When CaBr2 (Pnnm) is measured, the volume is 32.74 Å³/atom (diffraction). We ran revTPSS on CaBr2 (space group #225) and found that its mean atomic volume is 30.4 A^3/atom. We ran HSE on ordered ZnSe0.25S0.75 (space group #215) and found that its mean atomic volume is 20.7 A^3/atom. We ran r²SCAN on Nb2CaBaO6 (space group #44) and found that its mean atomic volume is 13.2 A^3/atom. We ran r2SCAN+rVV10 on La2CaGeI4 (space group #164) and found that its mean atomic volume is 38.6 A^3/atom. Experimentally, ZrLa2S5 (Pnma) has a volume of 21.71 Å³/atom (100 K, diffraction). When ZrLa2S5 (space group #62) is calculated with r²SCAN, the mean atomic volume is 22.2 A^3/atom. Measurements on unstrained C (P63/mmc) find a volume of 8.82 Å³/atom (diffraction). We ran rev-vdW-DF2 on graphite (C) (space group P63/mmc) (+0.5% biaxial strain in the (0001) plane) and found that its mean atomic volume is 8.8 A^3/atom. In the lab, unstrained BN (F-43m) shows a volume of 5.91 Å³/atom (diffraction). When c-BN ((001) plane strained biaxially by -2%) is calculated with GGA-PBEsol, the mean atomic volume is 5.7 A^3/atom. Measurements on Pd (Fm-3m) at ambient pressure find a volume of 14.75 Å³/atom (diffraction). We ran r²SCAN on Pd (space group #225) (under 2 GPa) and found that its mean atomic volume is 14.8 A^3/atom. When Ga3N2P (space group #44) is calculated with GGA-PBEsol, the mean atomic volume is 13.9 A^3/atom. When PdICl (space group #7) is calculated with r2SCAN+rVV10, the mean atomic volume is 26.8 A^3/atom. When AlPbKO4 (space group #82) is calculated with GGA-PBE, the mean atomic volume is 19.2 A^3/atom. We ran r2SCAN+rVV10 on Sc2CI2 (space group #166) and found that its mean atomic volume is 23.1 A^3/atom. We ran r2SCAN+rVV10 on MoCuCl4 (space group #148) and found that its mean atomic volume is 24.4 A^3/atom. Experiment gives LaH2 (Fm-3m) a volume of 15.00 Å³/atom (diffraction). When fluorite-type LaH2 (space group Fm-3m) is calculated with rSCAN, the mean atomic volume is 15.1 A^3/atom. We ran PET-OMAD-S (machine-learned potential) on KBi2 (space group Fd-3m) and found that its mean atomic volume is 35.1 A^3/atom. Measurements on SiC (P3m1) find a volume of 10.33 Å³/atom (diffraction). We ran r2SCAN+rVV10 on 36H-SiC (space group P3m1) and found that its mean atomic volume is 10.3 A^3/atom. We ran r2SCAN+D4 on AsO2Cl3 (space group Pc) and found that its mean atomic volume is 24.9 A^3/atom. When AlN (P63mc) is measured, the volume is 10.43 Å³/atom (diffraction). We ran PET-OMAD-S (machine-learned potential) on AlN (space group F-43m) and found that its mean atomic volume is 10.5 A^3/atom. Measurements on V2Cd2O7 (P-1) find a volume of 12.79 Å³/atom (296 K, diffraction). When thortveitite-type V2Cd2O7 is calculated with r²SCAN, the mean atomic volume is 14.1 A^3/atom. We ran r²SCAN on Ni4MnTh (space group #186) and found that its mean atomic volume is 14.3 A^3/atom. We ran r2SCAN+rVV10 on SnRbIBr2 (space group #127) and found that its mean atomic volume is 38.7 A^3/atom. We ran r²SCAN on AlSb3O3F6 (space group #148) and found that its mean atomic volume is 14.8 A^3/atom. When WMoGeSi (space group Pmm2) is calculated with DFT-LDA, the mean atomic volume is 14.8 A^3/atom. We ran r2SCAN+U on TaMnBr6 (space group #162) and found that its mean atomic volume is 32.1 A^3/atom.